Sc₂Mn₁₇C₃ (space group P1) was studied in r2SCAN, where its atomic volume equals 13.2 A^3/atom.
RbMoSbO6 (space group Ima2) was studied in r2SCAN, where its atomic volume equals 15.3 A^3/atom.
Fe5O4F8 (space group Cmmm) was studied in r2SCAN+U, where its atomic volume equals 11.3 A^3/atom.
Within r2SCAN, Zr₂Co₃Ge (space group R-3m) is found to have an atomic volume of 14.0 A^3/atom.
Within r2SCAN+U, LiUBr₅ (space group C2/c) is found to have an atomic volume of 36.8 A^3/atom.
Within r2SCAN, HfPdGa₂ (space group Pnma) is found to have an atomic volume of 16.3 A^3/atom.
Li₄Ca₃Si₂N₆ (space group C2/m) was studied in r2SCAN, where its atomic volume equals 11.1 A^3/atom.
L10 FeNi (space group P4/mmm) (-2.4% uniaxial strain along [001]) was studied in PBEsol, where its atomic volume equals 10.7 A^3/atom. Measurements on unstrained FeNi (P4/mmm) find a volume of 11.49 Å³/atom (diffraction).
Mg₂HgZnS₄ (space group Cm) was studied in HSE06, where its atomic volume equals 22.7 A^3/atom.
Within r2SCAN, V₄FeRu (space group P4/mmm) is found to have an atomic volume of 13.0 A^3/atom.
β-arsenic telluride was studied in HSE06+D3, where its atomic volume equals 25.9 A^3/atom. When As2Te3 (C2/m) is measured, the volume is 28.25 Å³/atom (diffraction).
Within r2SCAN+rVV10, Sn2Pb2S2TeSe (space group Pm) (-1.2% uniaxial strain along [100]) is found to have an atomic volume of 28.4 A^3/atom.